First-principles data

At the HSE06+D3 level, monoclinic C4H6N6O3 [C2/c] (biaxial ε∥ = -1.2%, (001) plane) shows a mean atomic volume of 9.6 Å3/atom. As measured, unstrained C4H6N6O3 (C2/c) has a volume of 9.76 Å³/atom (100 K, diffraction).

According to r²SCAN, B20 iron germanide has a mean atomic volume of 13.2 Å3/atom. As measured, it has a volume of 12.89 Å³/atom (diffraction).